Computed values

r²SCAN run on SrGe(PO4)2 [C2/m] finished: V/N = 12 Å^3/atom [measured: SrGe(PO4)2 (C2/c): volume = 12.17 Å³/atom (293 K, diffraction)]
r²SCAN run on Al1 Na1 O8 S2 [R-3, No. 148] finished: V/N = 12 Å^3/atom
r²SCAN run on hcp Hf [P63/mmc, No. 194], at a pressure of 2 GPa finished: V/N = 22 Å^3/atom [measured: Hf (P63/mmc) at ambient pressure: volume = 22.38 Å³/atom (diffraction)]
r2SCAN+SOC run on NbRh [P63/mmc] finished: V/N = 18 Å^3/atom [measured: NbRh (P4/mmm): volume = 15.38 Å³/atom (diffraction)]
GGA-PBEsol run on In1 P1, -0.75% biaxial strain parallel to (111) finished: V/N = 25 Å^3/atom [measured: unstrained In1 P1 (F-43m): volume = 25.27 Å³/atom (diffraction)]
r²SCAN run on Co1 Si1 W1 [Imma, No. 74] finished: V/N = 12 Å^3/atom
GFN1-xTB (tight binding) run on famatinite-type InGa3P4 [I-42m, No. 121] finished: V/N = 23 Å^3/atom
GGA-PBE run on alpha-MoB2 [P6/mmm], at 10 GPa finished: V/N = 9 Å^3/atom [measured: MoB2 (P6/mmm) at ambient pressure: volume = 8.27 Å³/atom (diffraction)]
GGA-PBEsol run on Cd2 Mg1 Te3 [I-4m2, No. 119] finished: V/N = 34 Å^3/atom
GGA-PBEsol run on C2 S1 Y2 [C2/m, No. 12] finished: V/N = 16 Å^3/atom
r2SCAN+rVV10 run on Ir1 Na2 O6 Ru1 [R-3, No. 148] finished: V/N = 12 Å^3/atom
PBE+D3 run on Al1 As1 finished: V/N = 23 Å^3/atom [measured: volume = 22.67 Å³/atom (diffraction)]
PET-OMAD-S (machine-learned potential) run on half-Heusler NbFeSb finished: V/N = 17 Å^3/atom
HSE run on F6 Hg2 Sn1 [R-3, No. 148] finished: V/N = 19 Å^3/atom
r²SCAN run on Au9 Cd2 [P-1, No. 2] finished: V/N = 18 Å^3/atom
r²SCAN run on N1 Ni3 Sc1 [Pm-3m, No. 221] finished: V/N = 11 Å^3/atom
GGA-PBEsol run on beta′-MgAg, at a pressure of 15 GPa finished: V/N = 15 Å^3/atom [measured: MgAg (Pm-3m) at ambient pressure: volume = 18.16 Å³/atom (diffraction)]
r2SCAN+rVV10 run on Ag3 Li1 Se4 Ti1 [P-43m, No. 215] finished: V/N = 25 Å^3/atom
PW91 run on hcp Ti finished: V/N = 17 Å^3/atom [measured: volume = 17.64 Å³/atom (diffraction)]
PET-OMat-S (machine-learned potential) run on Al1 C2 V1 [R-3m, No. 166] finished: V/N = 9 Å^3/atom
vdW-DF2 run on Br2 H6 N2 [R-3m, No. 166] finished: V/N = 14 Å^3/atom
GGA-PBEsol run on Ag1 Rh1 [P4/mmm, No. 123] finished: V/N = 15 Å^3/atom
r²SCAN run on O8 Os2 Tl1 V1 [C2, No. 5] finished: V/N = 14 Å^3/atom
r²SCAN run on Cl6 Li1 Mo1 Rb2 [R3, No. 146] finished: V/N = 26 Å^3/atom